{"formula": "LaSnGe", "sg": "Cmcm", "xc": "r²SCAN", "plasma frequency ω_p [eV]": 4.64, "Fermi velocity v_F (rms) [×10⁵ m/s]": 6.08, "ρ·λ [×10⁻¹⁶ Ω m²]": 15.3, "minimum plasma frequency [eV]": 2.71, "highest plasma frequency ω_p in any direction [eV]": 5.51, "resistivity scaling figure of merit ρλ for the best axis [×10⁻¹⁶ Ω m²]": 11.3}
{"formula": "rhombohedral Sr3InCrO6", "sg": "R-3c, #167", "case": "calculated at 600 K", "xc": "r2SCAN+U", "median mean free path of heat carriers [nm]": 15, "median heat-carrier speed [km s⁻¹]": 3.1, "median τ_ph (heat carriers) [ps]": 3.8}
{"formula": "Pt2CrAl", "sg": "P4/mmm", "xc": "r2SCAN + SOC", "m_L(Cr) with spins along the c direction [Bohr magnetons]": 0.044}
{"formula": "trigonal K2Pb2Ge2O7", "sg": "P-3, #147", "xc": "r²SCAN", "C11 [GPa]": 101, "C12 [GPa]": 40.4, "C13 [GPa]": 19.3, "C33 [GPa]": 58.5, "C44 [GPa]": 17.9, "C14 [GPa]": -3.5}
{"formula": "monoclinic C8H10Cl2MnN4O2", "sg": "C2/c, #15", "case": "(110) surface plane, Cl termination above a half layer of H and H", "xc": "r2SCAN+rVV10", "site-projected magnetic moment of the outermost Mn atoms [Bohr magnetons]": 4.22}
{"formula": "Ti8CoAg3", "sg": "P4/mmm", "xc": "r²SCAN", "Ti 3d orbital occupancy per atom": 2.9, "E_F-referenced center of mass of the occupied Ti 3d partial DOS [eV]": -1.38, "Co 3d orbital occupancy per atom": 7.8, "E_F-referenced center of mass of the occupied Co 3d partial DOS [eV]": -2.41, "Ag 4d orbital occupancy per atom": 9.7, "E_F-referenced center of mass of the occupied Ag 4d partial DOS [eV]": -5.40}
{"formula": "monoclinic SbAsTe3", "sg": "C2/m, #12", "xc": "r2SCAN+rVV10", "volumetric mass density [g/cm^3]": 6.19, "energy relative to the most stable decomposition products [meV/atom]": 0, "cohesive energy per atom [eV atom⁻¹]": 2.74}
{"formula": "Co8LiZn3Ge4", "sg": "I4/mmm", "xc": "PBEsol", "longitudinal sound velocity v_l (polycrystalline) [km s⁻¹]": 5.652, "aggregate shear-wave velocity V_S [km s⁻¹]": 2.995, "Debye temperature from elastic constants [K]": 443.8}
{"formula": "La3P", "sg": "Pnma", "xc": "r2SCAN+rVV10", "average partial charge on lanthanum by Bader partitioning [e]": 0.60, "average partial charge on phosphorus by Bader partitioning [e]": -1.81}
{"formula": "HfNb2C", "sg": "Cmmm", "xc": "HSE06", "calculated band gap [eV]": 0.0}
{"formula": "wolframite-type gallium orthotantalate", "case": "vacant tantalum site", "xc": "r2SCAN with HSE06 band edges", "remark": "further charges may be stable", "(+2/+3) level relative to the valence band maximum [eV]": 0.98, "(+2/+3) level's depth below the conduction band minimum [eV]": 4.17, "(0/+2) level relative to the valence band maximum [eV]": 1.26, "(0/+2) level's depth below the conduction band minimum [eV]": 3.88, "(−1/0) level relative to the valence band maximum [eV]": 2.04, "(−1/0) level's depth below the conduction band minimum [eV]": 3.11}
{"formula": "tetragonal Ru2HfGe2", "sg": "I4/mmm, #139", "xc": "LDA", "calculated band gap [eV]": 0.0}
{"formula": "hexagonal ThFe2", "sg": "P6_3/mmc, #194", "case": "(11-20) surface plane", "xc": "r²SCAN", "work function φ [eV]": 3.4}
{"formula": "cubic Tl2V2O7", "sg": "Fd-3m, #227", "case": "double counting: following, bands: pbesol, kelvin: 600", "xc": "PBEsol+DMFT at 600 K, paramagnetic", "paramagnetic DMFT band gap [eV]": 0.0, "ratio of the DMFT effective mass to the band mass": 1.40, "DMFT electronic specific heat coefficient per formula unit [mJ/(mol K²)]": 21.0, "maximum persistent local magnetic moment along one axis in the paramagnetic state (DMFT) [Bohr magnetons]": 0.32, "largest single-axis instantaneous local moment from dynamical mean-field theory [Bohr magnetons]": 1.50}
{"formula": "cubic ZnRh2Se4", "sg": "Fd-3m, #227", "case": "selenium self-interstitial, at the defect's most favorable μ limit", "xc": "r2SCAN with HSE06 band edges", "remark": "further charges may be stable", "defect formation energy of the 0 charge state for E_F at the valence band edge [eV]": 2.65, "defect formation energy of the -1 charge state for E_F at the valence band edge [eV]": 4.86}
{"formula": "ilmenite-type MgSnO3", "sg": "R-3", "case": "Al on Sn's site, in the growth that favours it most", "xc": "r2SCAN with HSE06 band edges", "remark": "further charges may be stable", "defect formation energy of the 0 charge state for E_F at the valence band edge [eV]": 1.78, "defect formation energy of the -1 charge state for E_F at the valence band edge [eV]": 3.61}
{"formula": "tetragonal Cu2MgO4", "sg": "I4_1/a, #88", "case": "magnesium-on-copper antisite", "xc": "HSE06", "remark": "further charges may be stable", "(−1/+1) level relative to the valence band maximum [eV]": 1.13, "(−1/+1) level's depth below the conduction band minimum [eV]": 0.99}
{"formula": "NiAlBO4", "sg": "Pnma", "xc": "HSE06", "maximum local magnetic moment [Bohr magnetons]": 1.72, "μ_0M_s [T]": 0.00, "lowest energy among non-FM spin configurations, referenced to FM [meV per magnetic atom]": -3}
{"formula": "cubic TiIrCuAl", "sg": "F-43m, #216", "case": "iridium-site nickel, substitution level 1/8", "xc": "HSE06", "remark": "doubtful: it includes the strain energy of another functional's geometry", "substitution energy E_sub [eV]": 1.1}
{"formula": "orthorhombic Zr2AlSi", "sg": "Amm2, #38", "xc": "r²SCAN", "PDOS(E_F) of zirconium 4d orbitals per eV per atom of Zr": 0.82, "PDOS(E_F) of aluminum 3p orbitals per eV per atom of Al": 0.12, "PDOS(E_F) of silicon 3p orbitals per eV per atom of Si": 0.065}
{"formula": "rhombohedral Rb4Pu3ZrSe8", "sg": "R-3m, #166", "xc": "r2SCAN+rVV10", "magnitude of the spin contribution to the plutonium magnetic moment in the presence of SOC [Bohr magnetons]": 4.75, "magnitude of the spin contribution to the zirconium magnetic moment in the presence of SOC [Bohr magnetons]": 0.27, "total spin magnetic moment with spin-orbit coupling [μB per formula unit]": 15.55}
{"formula": "orthorhombic SrSnOSe", "sg": "Pnma, #62", "xc": "r2SCAN+rVV10 and r2SCAN", "frequency of the strongest IR mode [1/cm]": 552, "intensity of the strongest infrared line [km/mol]": 531, "total intensity of the IR-active modes [km/mol]": 1814, "frequency of the highest polar LO mode [1/cm]": 597}
{"formula": "monoclinic Cu2VS2", "sg": "C2/m, #12", "xc": "r2SCAN+rVV10", "maximum local magnetic moment [Bohr magnetons]": 1.65, "μ_0M_s [T]": 0.00, "absolute DOS spin polarization at E_F [%]": 0.00, "lowest energy among non-FM spin configurations, referenced to FM [meV per magnetic atom]": -114}
{"formula": "orthorhombic KZn4(PO4)3", "sg": "Pccn, #56", "xc": "r²SCAN", "V/N [Å^3/atom]": 14, "experiment": "volume = 13.64 Å³/atom (diffraction)"}